optB88-vdW predicts that hexagonal NiMoP2 in P6_3/mmc, hexagonal has a volume of 14 Å³ per atom.
PBEsol predicts that orthorhombic Cs3KPd2H4 in Amm2, orthorhombic has a volume of 24 Å³ per atom.
LDA predicts that trigonal Sc2AlN3 in P-3m1, trigonal has a volume of 10 Å³ per atom.
r2SCAN+rVV10 predicts that monoclinic Ca2Sc3Bi4 in P2_1/c, monoclinic has a volume of 27 Å³ per atom.
r2SCAN predicts that tetragonal RhTaO4 in I4_1md, tetragonal has a volume of 11 Å³ per atom.
HSE12+SOC gives cubic MgHfPd2 in Fm-3m, cubic a volume of 17 Å³ per atom.
r2SCAN+rVV10 predicts that trigonal molybdenum sulfoselenide in P-3m1, trigonal has a volume of 20 Å³ per atom.
PET-OMat-S (machine-learned potential) predicts that monoclinic NaSnH in P2_1/m, monoclinic has a volume of 22 Å³ per atom.
r2SCAN gives cubic MgZnCo4S8 in F-43m, cubic a volume of 16 Å³ per atom.
HSE06 gives BaCaPd in P21/m a volume of 38 Å³ per atom.
r2SCAN+rVV10 predicts that orthorhombic Ba2Ge2Te5 in Pna2_1, orthorhombic has a volume of 34 Å³ per atom.
r2SCAN predicts that hexagonal SrYNi2P2 in P6_3/mmc, hexagonal has a volume of 18 Å³ per atom.
r2SCAN predicts that cubic La3LuO6 in Ia-3, cubic has a volume of 17 Å³ per atom.
HSE06 predicts that orthorhombic MgTa2S4 in Imm2, orthorhombic (at 8 GPa) has a volume of 17 Å³ per atom.
PBEsol predicts that monoclinic Hf3ZrO8 in Pm, monoclinic has a volume of 10 Å³ per atom.
r2SCAN gives trigonal Ba2Ga3Sn in P3m1, trigonal a volume of 30 Å³ per atom.
PBEsol gives Sn2Si3C4Ge in R3m (at 3 GPa) a volume of 14 Å³ per atom.
r2SCAN+rVV10 gives monoclinic Ba7Sb4O in C2/m, monoclinic a volume of 42 Å³ per atom.
r2SCAN predicts that LaAlO3 in Imma has a volume of 11 Å³ per atom. In experiments on LaAlO3 (Pm-3m), the volume is 11.11 Å³/atom (diffraction).
r2SCAN gives monoclinic Ag7V8O24 in C2, monoclinic a volume of 15 Å³ per atom.
r2SCAN predicts that a random alloy of CoSnTa in I4/mcm has a volume of 16 Å³ per atom.
r2SCAN gives tetragonal lithium aluminum diselenide in I-42d, tetragonal a volume of 23 Å³ per atom.
PBEsol gives Sn5Ge2C3 in R3m a volume of 20 Å³ per atom.
r2SCAN predicts that tetragonal Ca2Zn3Ga5 in P-4m2, tetragonal has a volume of 19 Å³ per atom.